r²SCAN run on Sc5NbRu6 in Immm finished: bulk modulus B0 = 168 GPa
HSE06 run on kesterite Ag2ZnGeS4 in I-4 finished: birefringence at 248 nm from the HSE06 band structure = 0.175, real part of the complex refractive index at 248 nm from HSE06 bands = 2.92
AFQMC on cohesion (against r²SCAN+rVV10) run on LiYZrON2 in R3m finished: AFQMC correction to the cohesive energy = -0.01 eV atom⁻¹
MACE-MPA-0 (machine-learned potential) run on Sr2Fe3O5 in Immm finished: softest optical mode frequency at q = 0 (negative if unstable) = 36.37 cm-1
r²SCAN+rVV10 run on C10H14O4Pt in P-1, under biaxial strain of -2.4% in the (001) plane, other dimensions fixed (remark: doubtful) finished: directional harmonic mean hole mass ⟨1/mh*⟩⁻¹ = 1.852 m_e
r²SCAN with spin–orbit coupling run on Fe3Te4 in R-3 finished: μ_orb of Fe (spins ∥ a) = 0.092 Bohr magnetons
r²SCAN run on NaMnTeO6 in P-31c finished: absolute local spin moment on Mn including SOC = 1.98 Bohr magnetons, total spin moment M_spin with spin–orbit coupling (SOC) = 2.00 μB per formula unit
r²SCAN+rVV10 run on Te (10-10) deposited on AlInP2 (001) [zincblende (100)] finished: interface separation energy = 0.81 J m-2, shortest nearest-neighbour distance across the interface = 2.51 Å, interface dipole potential step ΔV = 0.64 eV
r²SCAN+rVV10 shifted to the HSE06 gap run on C3H7NO5 in P21/c finished: refractive index at 589 nm in a direction 19° from the a axis = 1.50, refractive index along the b axis at 589 nm = 1.62, index of refraction at 589 nm for light polarized 14° from the c-axis = 1.68
SevenNet-0 (machine-learned potential) run on Pt9AgCu2 in P4/mmm, Pb substituting for Ag, 1 in 4 finished: substitution energy E_sub = -0.67 eV
r²SCAN with spin–orbit coupling run on MgCoP in Pnma finished: magnetocrystalline anisotropy coefficient = 0.21 MJ/m³, E_MAE = 0.051 meV per magnetic atom
r²SCAN with spin–orbit coupling run on BaSnS2 in P21/c, conduction electrons finished: thermopower S with 1e+18 carriers/cm³ at 600 K = -620 μV/K, thermopower S with 1e+19 carriers/cm³ at 600 K = -423 μV/K, thermopower S with 1e+20 carriers/cm³ at 600 K = -235 μV/K, thermopower S with 1e+21 carriers/cm³ at 600 K = -84 μV/K
r²SCAN+rVV10 run on ordered Cs0.5K0.5GaBr4 in R-3 finished: effective mass of electrons = 0.56 m_e
r²SCAN+rVV10 run on Ce3OsI3 in P21/m finished: hull distance = 0.0 meV per atom, cohesive energy per atom = 4.83 eV atom⁻¹, density = 6.74 g cm⁻³, formation energy per atom including spin-orbit coupling = -1.095 eV atom⁻¹
r²SCAN run on Hf4N in Pm-3m finished: mean Bader atomic volume of hafnium = 19.7 Å³, mean Bader atomic volume of nitrogen = 11.9 Å³
OFR2 run on Li2SrCrO4 in I-42m finished: effective mass of electrons = 2.28 m_e
PBEsol run on stannite Cu2HgSnSe4 in I-42m finished: atomic volume = 24.1 Å3/atom [measured: volume 24.25 Å³/atom (diffraction)]
r²SCAN run on DyNiBi in F-43m, at 300 K finished: frequency at which the normalised accumulated lattice thermal conductivity reaches 50% = 67 cm-1, frequency at which the normalised accumulated lattice thermal conductivity reaches 90% = 119 cm-1
HSE06+D3(BJ) run on magnesium thioaluminate in R-3m finished: calculated bandgap energy = 3.01 eV [measured: MgAl2S4 (Pnma): optical gap 4.33 eV (at 13 K, by optical absorption, on a single crystal)]
HSE06 run on K4MgBr6 in R-3c finished: calculated bandgap energy = 5.39 eV
PET-OMAD-S (machine-learned potential) run on (010)-oriented BeZnS2 surface in Pmc21, 12.5 Å slab finished: γ_surf = 0.57 J m-2
r²SCAN run on YCu2PuO2S2 in P4mm finished: hull distance = 46 meV per atom, cohesive energy per atom = 5.48 eV atom⁻¹, density = 7.46 g cm⁻³
r²SCAN run on ordered In0.25Ga0.5Al0.25 in P4/mmm finished: mean Bader atomic volume of indium = 22.7 Å³, mean Bader atomic volume of gallium = 20.4 Å³, mean Bader atomic volume of aluminum = 14.5 Å³
HSE06 run on Sn(SeO3)2 in P21/c finished: calculated bandgap energy = 4.95 eV
r²SCAN shifted to the HSE06 gap run on Ca2ThPuN4 in P2/m finished: n(0) = 2.72, electronic dielectric constant = 7.41, refractive index at a wavelength of 589 nm = 3.57, optical birefringence (λ → ∞) = 0.390, birefringence (λ = 589 nm) = 1.426, absorption threshold for vertical transitions at α = 1 μm⁻¹ = 1.79 eV
r²SCAN+U run on Y2MnSnO6 in R3, at a temperature of 600 K finished: heat-carrier mean free path (median) = 24 nm, median velocity of the phonons responsible for heat conduction = 3.0 km s⁻¹, median relaxation time τ of the heat carriers = 6.6 ps
r²SCAN+rVV10 run on NaScO2 (0001) deposited on Ge (110), coincidence cell 2 finished: interface separation energy = 0.427 J m-2, shortest nearest-neighbour distance across the interface = 3.03 Å, interface dipole potential step ΔV = -2.91 eV
r²SCAN run on DyRh3B in Pm-3m finished: bulk modulus B0 = 197 GPa
HISS run on Ti4PtNiAl6 in Imm2 finished: calculated bandgap energy = 0.00 eV
PBEsol run on Sr2PbS3 in C2/c finished: formation energy per atom = -1.65 eV atom⁻¹
r²SCAN run on KSm(SO4)2 in P-1 finished: splitting of the top two valence bands = 0.01 eV
LDA run on Zr3HfTi2GeSi2 in Amm2 (remark: doubtful: it includes the strain energy of another functional's geometry) finished: mixing energy relative to Zr3Ti3GeSi2 and Zr3Hf3GeSi2 in the P-62m structure = 5.934 meV per atom